YAuO₂ [No. 194]; Boltzmann equation in r2SCAN; relative coherence contribution to the lattice thermal conductivity at 300 K (BTE, r2SCAN): 1.68 %; ratio of maximum to minimum directional lattice thermal conductivity at 300 K from the Boltzmann transport equation with the r2SCAN functional: 1.01; lattice thermal conductivity along the least conductive direction at 300 K (BTE, r2SCAN): 8.93 W m⁻¹ K⁻¹; mean ratio of phonon line width to phonon frequency at 300 K (DFT-BTE, r2SCAN): 2.72 %; κl,avg at T = 300 K (r²SCAN): 9.01 W m⁻¹ K⁻¹
ZrSnS₄ [No. 15], isolated sheet, 1-layer-thick film; r2SCAN+D3(BJ); cleavage energy: 0.30 J/m^2
SrLaAg₂Ga₂ [No. 164]; MS-PBEl; enthalpy of formation: -0.46 eV per atom
VO [No. 59]; r2SCAN+U and HSE06; ωLO,max: 636 cm⁻¹
MoCo2B4 [Immm]; DFT (r2SCAN); molybdenum 4d density of states at the Fermi energy per eV per molybdenum atom: 0.41; cobalt 3d density of states at the Fermi energy per eV per cobalt atom: 0.54; boron 2p density of states at the Fermi energy per eV per boron atom: 0.069
Mg₃ZnO₄ [No. 8], Li replacing Mg (LiMg), Wyckoff site 2a, (x, y, z) = (0.25, 0, 0.92), atomic chemical potentials minimizing the defect formation energy; r2SCAN with HSE06 band edges (remark: further charges may be stable); defect formation energy with EF halfway between the VBM and CBM: 0.64 eV
HfSiO₄ [No. 141]; r2SCAN, quasi-harmonic to first order; αV/3 at 300 K (r2SCAN): 2.8 ppm/K; average linear thermal expansion coefficient from 300 to 1000 K calculated with r2SCAN: 3.9 ppm/K; thermodynamic Gruneisen parameter γth at T = 300 K from the r2SCAN meta-GGA: 0.76; isochoric temperature derivative of pressure at 300 K from r2SCAN: 1.93 MPa/K; vs expt.: linear thermal expansion coefficient 2.77 10⁻⁶/K (polycrystal, 298 K, high-temperature XRD)
Sr3W2O9 [C2/c]; DFT (r2SCAN); first-neighbor distance r(W–O): 1.80 Å; first-neighbor distance r(Sr–O): 2.56 Å
Rb2PdPtO4 [Amm2], +1.2% biaxial strain in the (100) plane; PBEsol+DMFT; largest long-lived d-shell local moment in the paramagnetic state: 0.061 μB; largest unscreened (instantaneous) d-shell local moment: 0.905 μB; quasiparticle mass enhancement factor m*/mb: 1.008
V4O5F7 [P21]; r2SCAN+U; distance to the convex hull: 11 meV atom⁻¹; ρ: 3.52 g cm⁻³
RbLi6TaO6 [R-3m], (10-11) surface; DFT (r2SCAN) (remark: may be polar); surface energy per unit area: 0.97 J/m^2
BaGeB2Se6 [P1], holes; HSE06 with spin–orbit coupling; maximum power factor divided by relaxation time at 300 K: 13 ×10¹⁰ W/(m K² s); maximum power factor divided by relaxation time at 600 K: 25 ×10¹⁰ W/(m K² s); maximum power factor divided by relaxation time at 900 K: 29 ×10¹⁰ W/(m K² s)
BaCu₂V₂O₈ [No. 122]; DFT (r2SCAN); me*: 20.00 m0
Ca2LaGa4 [Immm], (001) surface; DFT (r2SCAN); NH₃ adsorption energy ΔE_ads in the molecular state from r2SCAN: -0.74 eV
Y₄As₂Se₃ [No. 164]; r2SCAN+rVV10; average volume per atom: 26.8 Å^3/atom
Sc₂Zr₂SbAs [No. 107]; DFT (r2SCAN); reflectance at 450 nm: 38 %; reflectance at 550 nm: 43 %; reflectance at 633 nm: 51 %; reflectance at 650 nm: 50 %
RbAgF₃ [No. 140]; DFT (r2SCAN); mean Bader atomic volume of rubidium: 24.9 Å3; mean Bader atomic volume of silver: 14.2 Å3; mean Bader atomic volume of fluorine: 14.5 Å3
AgBiTe₂ [No. 62]; r2SCAN+rVV10; calculated band gap: 0.83 eV; vs expt.: AgBiTe2 (rocksalt (B1), Fm-3m): band gap 0.3 eV
C₆H₈FeKN₃O₁₀ [No. 13]; r2SCAN+U+rVV10; maximum integrated spin magnetization within an atomic sphere: 3.58 μB
Sr₃Al₃Ge₂SbO₁₄ [No. 150], Sr vacancy defect (VSr), optimal growth conditions for forming the defect; r2SCAN with HSE06 band edges (remark: further charges may be stable); E_form at the VBM (q = 0): 5.18 eV; E_form at the VBM (q = -1): 5.79 eV; E_form at the VBM (q = -2): 7.95 eV
SrPdIn₄ [No. 63], isolated Si impurity; DFT (r2SCAN) (remark: it replaces In; with a chemical potential of -0.16 eV for the replaced atom); heat of solution with respect to the pure elemental solute: 0.39 eV
ScMgB₄ [No. 191]; DFT (r2SCAN); ωp: 4.68 eV; rms band velocity at the Fermi level: 7.31 ×10⁵ m/s; product of resistivity and mean free path: 16.4 ×10⁻¹⁶ Ω m²; lowest Drude plasma frequency: 3.61 eV; maximum plasma frequency: 5.14 eV; product of resistivity and electron mean free path along the most favourable axis: 13.5 ×10⁻¹⁶ Ω m²
AgMg₃GaTe₅ [No. 20]; r2SCAN+rVV10; total magnetic moment per atom: 0.00 μB/atom
SrIn₂N₂ [No. 194], at a temperature of 300 K; DFT (r2SCAN); lattice contribution to the thermal conductivity parallel to a: 17 W m⁻¹ K⁻¹; LTC along the b-axis: 17 W m⁻¹ K⁻¹; c-axis phonon thermal conductivity kph: 10 W m⁻¹ K⁻¹